Within LDA, Pb₂HgSe₂Te [P3̄m1, No. 164] is found to have a theoretical band gap of 0.00 eV.
Within r2SCAN, Mg₅PdAg₄ [P4/mmm, No. 123] is found to have a volume-normalized absorption cross section of a small nanosphere in water (400–700 nm) of 17 μm²/μm³ and a volume-normalized absorption cross section of a small nanosphere in water (700–1350 nm) of 2.1 μm²/μm³.
Within SevenNet-0+D3(BJ) (machine-learned potential), laitakarite (Bi₄Se₃) is found to have a cell volume per atom of 30.1 A^3/atom. As measured, Bi4Se3 (R-3m) has a volume of 30.08 Å³/atom (diffraction).
Mn_Ge (site 1 of 2) in GeS₂ [Fdd2, No. 43] (1 in 12) was studied in HSE06, where its total spin moment m_s of the cell equals 3 μ_B and its highest spin magnetic moment among all atomic sites equals 3.388 μ_B.